Calculated properties

Compound; Space group; Method; Net moment [μB per atom]; observed
1T-CrTe2; P-3m1; DFT-r2SCAN; 0.9; saturation moment per atom 0.7 μB (magnetisation)
Ce3Pb2Sn5; Cmmm; DFT-r2SCAN; 0.3; -
YbYHf2Si8C3N11; P1; DFT-r2SCAN; 0.0; -
CsYPuBr6; P-31c; r2SCAN+rVV10; 0.7; -
Mn4Ta2O9; P-3c1; r2SCAN+U; 0.0; -
K2AgFeCl6; P21/c; r2SCAN+U+rVV10; 0.0; -
MgMn2S4; I41/amd; DFT-r2SCAN; 0.0; -
Ni3Sn; Pmmn; DFT-r2SCAN; 0.0; -
Ce2Th3PuP6; C2/m; DFT-r2SCAN; 0.3; -
Cu(OH)Br; P21/c; HSE06+D3; 0.0; -
CaLa8Co2; C2/m; DFT-r2SCAN; 0.0; -
La6Pd2C; P21/c; DFT-r2SCAN; 0.0; -